Computed values

Q: What does r2SCAN give for ordered Mg$_{0.5}$Zn$_{0.5}$Pd (P4/mmm, no. 123)?
A: The mean Bader charge on magnesium atoms is 1.58 e, the mean Bader charge on palladium atoms is -1.02 e and the mean Bader charge on zinc atoms is 0.45 e.

Task: estimate the r2SCAN result for F$_{6}$HfSr (Fm$\bar{3}$m, no. 225) (initial space group R$\bar{3}$) (remark: without LO-TO splitting).
Answer: highest optical phonon frequency at Γ 629 cm^-1

Q: What does LAK give for Co$_{2}$Ge$_{2}$Zr (I4/mmm, no. 139)?
A: The density of electronic states g(E) within roughly 0.4 eV on either side of the Fermi level is 0.533 states/eV per atom.

Task: estimate the r2SCAN result for TiMnPt2Ga2 (P-3m1).
Answer: absolute local spin moment on Ti including SOC 0.83 μ_B, absolute local spin moment on Mn including SOC 3.80 μ_B and total m$_{s}$ (with SOC) 2.75 μB per formula unit

Task: estimate the r²SCAN and HSE06 result for the neodymium nickel aluminum sulfide Nd$_3$NiAlS$_7$ (P6$_3$) (remark: signs depend on the cell's orientation).
Answer: piezoelectric modulus d$_{14}$ -1.2 pC/N, piezoelectric modulus d$_{15}$ 2.7 pC/N, piezoelectric modulus d$_{31}$ 8.6 pC/N and piezoelectric modulus d$_{33}$ -22.0 pC/N

Q: What does r²SCAN with spin–orbit coupling give for C2H5NS (P21/c)?
A: The valence-band spin splitting is 0.00 meV, the valence-band spin-splitting strength α$_{v}$ is 0.00 eV Å, the conduction-band spin splitting is 0.00 meV and the spin-splitting strength α in the conduction band is 0.00 eV Å.

Q: What does r2SCAN give for CaGa$_{4}$Ni$_{4}$ (P4$_{2}$/nmc, no. 137)?
A: The hyperbolic spectral bandwidth Δ(ħω) is 0.00 eV and the mean interband ε″ (800–2500 nm) is 33.

Q: What does r²SCAN+rVV10 give for Fm$\bar{3}$m InTe(100) on top of C2/m Al$_{2}$O$_{3}$(100)?
A: The shortest interatomic distance across the interface is 3.35 Å and the dipole potential step across the interface is 0.0386 eV.

Q: What does r2SCAN give for Fe$_{2}$Ni$_{9}$V (P4/mmm, no. 123) (remark: metallic, and in good metals electrons carry most of the heat)?
A: The ratio of bulk modulus to shear modulus is 2.00, the longitudinal speed of sound is 6.47 km/s, the shear wave velocity is 3.54 km/s, the average sound velocity is 3.95 km/s, the θ$_{Debye}$ is 531 K and the minimum phonon thermal conductivity is 1.5 W m⁻¹ K⁻¹.

Q: What does r²SCAN+rVV10 give for AuCl$_{6}$HgRb$_{2}$ (C2/m, no. 12)?
A: The energy above the convex hull is 38 meV per atom, the cohesive energy is 2.74 eV per atom, the crystal density is 4.48 g/cc and the ΔE$_{f}$ with SOC is -1.326 eV per atom.

Task: estimate the r²SCAN+rVV10 result for F$_{4}$H$_{6}$O (P$\bar{1}$, no. 2).
Answer: 2p-projected electron count per O site in the occupied bands 4.9, occupied O 2p band center relative to the valence band maximum -3.78 eV, 1s-projected electron count per H site in the occupied bands 0.3, occupied H 1s band center relative to the valence band maximum -5.77 eV, 2p-projected electron count per F site in the occupied bands 5.6 and occupied F 2p band center relative to the valence band maximum -1.45 eV

Experiment gives PdScSi (orthorhombic TiNiSi type, Pnma) a Debye temperature of 354 K (calorimetric, heat capacity).
Q: What does PBEsol give for PdScSi (P$\bar{6}$2m, no. 189)?
A: The c$_{33}$ is 202.1 GPa, the c$_{44}$ is 88.93 GPa, the Poisson's ratio (Voigt–Reuss–Hill average) is 0.286, the longitudinal acoustic velocity (polycrystalline average) is 6.239 km/s, the transverse acoustic velocity v$_{T}$ in polycrystalline form is 3.417 km/s and the elastic-constant Debye temperature T$_{D}$ is 450.3 K.

Task: estimate the r2SCAN result for BaO$_{3}$Te (Pnma, no. 62).
Answer: splitting of the top two valence bands 0.09 eV

Q: What does r²SCAN+D3(BJ) give for Ba$_{2}$IO$_{6}$Tl (R$\bar{3}$, no. 148)?
A: The atomic volume is 17 Å³ per atom.

Q: What does r2SCAN give for 4H-SiC(000$\bar{1}$) covered by PtGe?
A: The interface energy E$_{int}$ is 1.27 J/m².

Q: What does HSE06 give for BF$_{6}$InV (P1, no. 1)?
A: The calculated band gap is 3.5 eV.